First-principles data

Crystal & Symmetry & Case & Functional & Remark & Mean atomic volume [Å³ per atom] & measured \\
\hline
VCrGa & I4mm & - & r2SCAN meta-GGA & - & 13.8 & - \\
InF & Fm$\bar{3}$m & - & r2SCAN meta-GGA & - & 20.6 & - \\
KLiPuBr$_{6}$ & P$\bar{3}$1c & - & r2SCAN+rVV10 & - & 33.4 & - \\
Ag3TeS4 & Pmn21 & - & r2SCAN+rVV10 & - & 23.4 & - \\
Au$_{2}$InGaTe$_{4}$ & I$\bar{4}$ & - & r2SCAN+rVV10 & - & 31.1 & - \\
Zn4As2IBr & I-4 & +1.6% biaxial strain in the (100) plane & r2SCAN meta-GGA & - & 26.4 & - \\
TlZnInCl$_{6}$ & P312 & - & r2SCAN+rVV10 & - & 27.9 & - \\
SrTa$_{2}$S$_{6}$ & C2/m & - & r2SCAN+rVV10 & - & 25.3 & - \\
Rh$_{2}$Si & Pnma & - & r2SCAN+rVV10 & - & 13.0 & - \\
Zr4Mn3Rh & Pmmm & - & r2SCAN meta-GGA & - & 18.2 & - \\
B$_{x}$In$_{1-x}$P (x = 0.969) & F$\bar{4}$3m & randomly substituted solid solution & r2SCAN meta-GGA & - & 12.0 & - \\
Sr$_{10}$Si$_{6}$F & I$\bar{4}$2m & - & r2SCAN meta-GGA & - & 30.1 & - \\
YTeF & P6$_{3}$/mmc & +1.2% axial strain in the [11$\bar{2}$0] direction & SevenNet-0 (machine-learned potential) & - & 24.9 & - \\
SnSe & P3m1 & biaxially strained by -1.2% in the (0001) plane & rVV10 & doubtful: it relaxed to a cell whose proportions differ from the given one's by over 8% & 30.7 & unstrained SnSe (Fm-3m): volume = 27.27 Å³/atom (diffraction) \\
BaAg2Ga3 & P6/mmm & - & r2SCAN meta-GGA & - & 21.4 & - \\
AlGaSSe$_{2}$ & Pmm2 & - & SG4 & - & 26.9 & - \\
WSiO$_{5}$ & Pnma & - & r2SCAN meta-GGA & - & 14.3 & - \\
Cs$_{2}$Rb$_{3}$NpS$_{6}$ & C2/m & - & r2SCAN+rVV10 & - & 33.6 & - \\
LaIrAl$_{11}$ & C2/m & - & r2SCAN meta-GGA & - & 17.1 & - \\
NaAgF$_{2}$ & P6$_{3}$/mmc & - & r2SCAN+D4 & - & 13.1 & - \\
K$_{2}$Sn$_{2}$Se$_{3}$ & I2$_{1}$3 & - & r2SCAN+rVV10 & - & 34.3 & - \\
Ca4NSbTe & Cmcm & - & r2SCAN+rVV10 & - & 25.7 & - \\
YNiSi2 & Cmcm & - & r2SCAN meta-GGA & - & 16.1 & - \\
Si$_{2}$C$_{3}$ & R3m & external pressure of 4 GPa & r2SCAN+rVV10 & doubtful: the cell's symmetry or starting geometry may have kept it from a lower structure & 9.5 & - \\